Calculated properties

formula & symmetry & case & method & remark & result & lab value \\
\hline
orthorhombic ZnNiHfO₄ & Imma, #74 & - & r2SCAN+U & - & formation energy relative to the convex hull 65 meV atom⁻¹; mass density 7.56 g/cm³; energy of formation including the spin-orbit interaction -2.447 eV/atom & - \\
SrMgZnF6 & P-31c & - & DFT (r2SCAN) & - & avg. Bader vol. (Sr) 17.6 Å³; avg. Bader vol. (Mg) 4.4 Å³; avg. Bader vol. (Zn) 8.5 Å³; avg. Bader vol. (F) 15.7 Å³ & - \\
trigonal NiTh(PO₄)₂ & P3̄m1, #164 & - & r2SCAN+U & - & formation energy relative to the convex hull 38 meV atom⁻¹; mass density 5.31 g/cm³; energy of formation including the spin-orbit interaction -2.777 eV/atom & - \\
triclinic LiW₆CCl₁₈ & P1, #1 & - & r2SCAN+U & - & formation energy relative to the convex hull 180 meV atom⁻¹; mass density 4.54 g/cm³ & - \\
rhombohedral TlHg₃Cd₃GeSb₃Se₁₂ & R3, #146 & temperature: 300 & r2SCAN+rVV10 & - & largest eigenvalue of κ_lat (r2SCAN, phonon BTE, T = 300 K) 0.26 W m-1 K-1; average lattice thermal conductivity κL at room temperature without isotope scattering (Boltzmann transport equation, r2SCAN) 0.22 W m-1 K-1; four-phonon scattering fraction for heat-carrying modes at room temperature from the Boltzmann transport equation with r2SCAN 21.1 %; r2SCAN BTE mean free path Λ50 at 50% thermal conductivity accumulation at room temperature 1.8 nm; a-axis lattice thermal conductivity at room temperature (r2SCAN, phonon BTE) 0.20 W m-1 K-1; lattice thermal cond. κ_latt ∥ b (T = 300 K, r2SCAN, Boltzmann eq.) 0.20 W m-1 K-1 & - \\
triclinic C₁₀H₉NO₆Zn & P1̄, #2 & - & r2SCAN+rVV10 & - & bulk-to-shear modulus ratio 2.45; longitudinal speed of sound 4.35 km s⁻¹; transverse speed of sound 2.24 km s⁻¹; Debye-averaged speed of sound 2.50 km s⁻¹; Debye temperature 353 K; κ_min 1.1 W m-1 K-1 & - \\
rhombohedral Tl₃PbIn₃I₈ & R3̄m, #166 & - & r2SCAN+rVV10 & - & formation energy from the elements -0.6 eV/atom & - \\
orthorhombic CoB(001)/hexagonal BeO(101̄0) junction & - & - & r2SCAN+rVV10 & this method failed a lab check: work of separation & ideal work of separation (W_sep) 1.26 J/m2 & - \\
monoclinic SrAgFe₂Cl₈ & C2/m, #12 & - & r2SCAN+U+rVV10 & - & net spin moment 0.0 Bohr magnetons per atom & - \\
tetragonal AgAu₄ & I4/m, #87 & - & DFT (r2SCAN) & - & Ag 4d partial density of states at the Fermi level per eV per Ag atom 0.053; Au 5d partial density of states at the Fermi level per eV per Au atom 0.078 & - \\
Ta2NiSe5 & Cmcm & holes & r2SCAN + spin-orbit coupling & The undoped crystal's own electrons and holes change the coefficient by 10 μV/K or more up to 10²⁰ per cm³ at 300 K, up to 10²¹ at 600 K and up to 10²¹ at 900 K, and the second set's often at heavier doping and lower temperature too. Those values, of which some even have their sign reversed, hang on the overlap, and on giving electrons and holes the same relaxation time. r2SCAN can close a real gap & absolute Seebeck coefficient S(T = 300 K) at doping level N = 1e+20 cm⁻³ 14 uV/K; absolute Seebeck coefficient S(T = 300 K) at doping level N = 1e+21 cm⁻³ 27 uV/K & - \\
rhombohedral BaLa(BO₃)₂ & R3̄, #148 & - & DFT (r2SCAN) & - & real part of the dielectric function at 633 nm 1.2; imaginary part of the dielectric function at 633 nm 0.65 & - \\
zinc-blende ZnSe & F-43m & at 1 GPa & DFT (r2SCAN) & - & unit-cell parameter a 5.638 angstrom; mass density 5.351 g/cm³; avg. NN distance rNN 2.441 angstrom; d_min(Se–first shell) 2.441 angstrom; longest Se bond length in the first coordination shell 2.441 angstrom; relative change in volume ΔV/V0 -1.466 % & ZnSe (cubic, F-43m) at ambient pressure: a = 5.667 Å, density 5.3 g/cm³ \\
Li16Nb2ON8 & R-3 & - & DFT (r2SCAN) & - & band center of the strongest IR absorption 691 cm-1; infrared intensity IIR of the strongest IR-active phonon 4431 km/mol; total IR intensity 17916 km/mol; max. polar LO freq. 815 cm-1 & - \\
ZrN & P63/mmc & - & DFT (r2SCAN) & - & volume per atom 12 A^3/atom & ZrN (Fm-3m): volume 11.99 Å³/atom (diffraction) \\
rhombohedral Cd₅Hg₂Se₇ & R3m, #160 & - & PET-MAD-S 1.6 (machine-learned potential) & - & volume per atom 29 A^3/atom & - \\